Computed values

formula  space group  case  method  coefficient of the T-linear term in the electronic heat capacity [mJ/(mol K²)]  lab value
Cr3Fe  #223  -  PBEsol+DMFT  23.608  -
SrRuO4F  #12  with the lattice vectors of CaRuO4F  PBEsol+DMFT  35.028  -
Cu2PbS2Te  #44  under 1.5 GPa pressure  PBEsol+DMFT  11.406  -
Mg3TiAg4  #123  -  PBEsol+DMFT  15.736  -
SnZrMoSe6  #156  -  PBEsol+DMFT  5.580  -
rhombohedral perovskite LaNiO3  -  under biaxial strain of +1.5% in the (0001) plane  PBEsol+DMFT  10.345  LaNiO3 (R-3c): Sommerfeld coefficient = 11.7 mJ/(mol K²) (on a single crystal)
BaRh2In(10-10)  #194  slab thickness = 12.0 Å  PBEsol+DMFT  10.404  -
MoCo2  #63  under 5 GPa pressure  PBEsol+DMFT  10.035  -
β-Cr2N  -  ε_[0001] = -0.8%, uniaxial  PBEsol+DMFT  12.183  -
Hf4TiMo  #38  under 2 GPa pressure  PBEsol+DMFT  17.700  -
WRu3C4  R3m  -  PBEsol+DMFT  8.504  -
Mg3Ru  #194  -  PBEsol+DMFT  5.980  -
Pb2TiNbO6  P4/mmm  -  PBEsol+DMFT  7.79  -
VFe2Rh  I4/mmm  -  PBEsol+DMFT  24.356  -
VTiNbS6  Cm  -0.75% uniaxial strain along [010]  PBEsol+DMFT  23.202  -
Ba2ZrNbO6  #123  (1,1) superlattice  PBEsol+DMFT  11.22  -